Q: What does r2SCAN meta-GGA give for Sc₃NbSn₂C₂ (space group #156)?
A: The Sc 3d electron count per atom (filled states) is 1.8, the centroid of the occupied Sc 3d PDOS (EF = 0) is -2.40 eV, the Nb 4d electron count per atom (filled states) is 4.0, the centroid of the occupied Nb 4d PDOS (EF = 0) is -3.08 eV, the Sn 5s electron count per atom (filled states) is 1.5 and the centroid of the occupied Sn 5s PDOS (EF = 0) is -7.40 eV.

Task: estimate the r2SCAN meta-GGA result for Cd₂Sn₂As₂BiSb (space group #5) (at p = 1 GPa) (remark: without LO-TO splitting).
Answer: highest Γ-point phonon frequency 208 cm⁻¹

Task: estimate the r2SCAN meta-GGA result for PbTiO3 (space group P21/m) (-3% biaxial strain in the (100) plane).
Answer: static dielectric constant ε0 24.4
When unstrained PbTiO3 (P4mm) is measured, the static permittivity is 200 (ceramic, approximate).

Q: What does r2SCAN meta-GGA give for EuSc₂O₄ (space group #227)?
A: The CBM effective mass is 0.84 m0.

Q: What does r²SCAN+rVV10 give for PdGe₄ (space group #125)?
A: The ε′(633 nm) is -12 and the imaginary part of the dielectric function at 633 nm is 31.

Q: What does r2SCAN meta-GGA give for Cr₂Rh₉Ir (space group #123)?
A: The shortest Cr–Rh distance is 2.66 Å, the shortest Rh–Ir distance is 2.68 Å and the shortest Rh–Rh bond length is 2.68 Å.

Q: What does TASK give for ordered Zn₀.₇₅Cd₀.₂₅Se (space group #38)?
A: The calculated VBM–CBM gap is 2.61 eV.
Experiment gives Zn0.75Cd0.25Se (alloy, F-43m) a band gap of 2.46 eV (film, 15 K, photoluminescence).

Task: estimate the PET-OMat-S (machine-learned potential) result for SrCuNiP2 (space group I-4m2).
Answer: C44 78.27 GPa, Poisson's ratio (Hill) 0.231, longitudinal wave velocity of the polycrystalline aggregate 5.510 km s⁻¹, transverse wave speed cT in a polycrystalline solid 3.260 km s⁻¹ and elastic-constant Debye temperature TD 426.8 K